{"formula": "Mn (α (bcc), I-43m, 58 atoms per cell)", "source": "lab-measured", "cell volume [Å³]": 708}
{"formula": "ZnGa2S4 (I-4, Z = 2)", "source": "lab-measured", "cell volume [Å³]": 288.8}
{"formula": "Na2Mn3Cl8 (R-3m, hexagonal axes, 39 atoms per cell, powder, 300 K, X-ray and neutron diffraction)", "source": "lab-measured", "cell volume [Å³]": 943.3}
{"formula": "CeScSi (I4/mmm, 12 atoms per cell, diffraction)", "source": "lab-measured", "cell volume [Å³]": 291.1}
{"formula": "CuS (P63/mmc, Z = 6, diffraction)", "source": "lab-measured", "cell volume [Å³]": 204.2}
{"formula": "CuNi3N (Pm-3m, 5 atoms per cell, polycrystal)", "source": "lab-measured", "cell volume [Å³]": 52.4}
{"formula": "LaPb6BrO7 (Cmcm, Z = 4, 293 K, diffraction)", "source": "lab-measured", "cell volume [Å³]": 1261}
{"formula": "CaV2P2O10 (Fdd2, Z = 8, 293 K, diffraction)", "source": "lab-measured", "cell volume [Å³]": 1339}
{"formula": "KRb2InF6 (I4/m, 20 atoms per cell, 270 K, diffraction)", "source": "lab-measured", "cell volume [Å³]": 375.2}
{"formula": "TbCuB5O10 (Iba2, 68 atoms per cell, diffraction)", "source": "lab-measured", "cell volume [Å³]": 673.7}
{"formula": "LuClO (R-3m, hexagonal axes, Z = 6, powder X-ray diffraction)", "source": "lab-measured", "cell volume [Å³]": 330.9}
{"formula": "Y2Mo2O7 (pyrochlore, Fd-3m, Z = 8, polycrystal, approximate)", "source": "lab-measured", "cell volume [Å³]": 1061}
{"formula": "AlH6C2N5F4 (Fdd2, Z = 16, 293 K, diffraction)", "source": "lab-measured", "cell volume [Å³]": 2676}
{"formula": "BN (R3m, hexagonal axes, 6 atoms per cell, powder XRD)", "source": "lab-measured", "cell volume [Å³]": 54.29}
{"formula": "KBiF6 (Ia-3, 64 atoms per cell, diffraction)", "source": "lab-measured", "cell volume [Å³]": 1106}
{"formula": "Ca3Al2Si2 (Immm, 14 atoms per cell, diffraction)", "source": "lab-measured", "cell volume [Å³]": 333.9}
{"formula": "BeO (wurtzite, P63mc, 4 atoms per cell)", "source": "lab-measured", "cell volume [Å³]": 27.18}
{"formula": "KNaV4H4O11 (C2/c, 84 atoms per cell, 293 K, diffraction)", "source": "lab-measured", "cell volume [Å³]": 1070}
{"formula": "K3ErCl6 (P21/c, 40 atoms per cell, diffraction)", "source": "lab-measured", "cell volume [Å³]": 1192}
{"formula": "TlHPd3 (Pm-3m, Z = 1, X-ray and neutron powder diffraction)", "source": "lab-measured", "cell volume [Å³]": 67.08}
{"formula": "Pr(MnGe)2 (I4/mmm, 10 atoms per cell)", "source": "lab-measured", "cell volume [Å³]": 185.6}
{"formula": "SiO2 (β-cristobalite, Fd-3m, Z = 8, 563 K)", "source": "lab-measured", "cell volume [Å³]": 362.5}
{"formula": "K2ReCl6 (K2PtCl6 type (J1_1), Fm-3m, 36 atoms per cell)", "source": "lab-measured", "cell volume [Å³]": 964.4}
{"formula": "CdS (hexagonal, P63mc, 4 atoms per cell)", "source": "lab-measured", "cell volume [Å³]": 99.54}
{"formula": "CoF2 (P42/mnm, Z = 2, diffraction)", "source": "lab-measured", "cell volume [Å³]": 70.05}
{"formula": "CsFeS2 (Immm, Z = 4, diffraction)", "source": "lab-measured", "cell volume [Å³]": 460.6}
{"formula": "Al2ZnS4 (Fd-3m, Z = 8, diffraction)", "source": "lab-measured", "cell volume [Å³]": 1002}
{"formula": "CaIrO3 (Cmcm, 20 atoms per cell, diffraction)", "source": "lab-measured", "cell volume [Å³]": 226.8}
{"formula": "LiCd (B32 (NaTl type), Fd-3m, Z = 8)", "source": "lab-measured", "cell volume [Å³]": 299}
{"formula": "BiI3 (R-3, hexagonal axes, Z = 6, single crystal, 298 K)", "source": "lab-measured", "cell volume [Å³]": 1015}
{"formula": "NdCd (Pm-3m, Z = 1, powder X-ray diffraction)", "source": "lab-measured", "cell volume [Å³]": 55.73}
{"formula": "Y (hexagonal, P63/mmc, 2 atoms per cell)", "source": "lab-measured", "cell volume [Å³]": 66.11}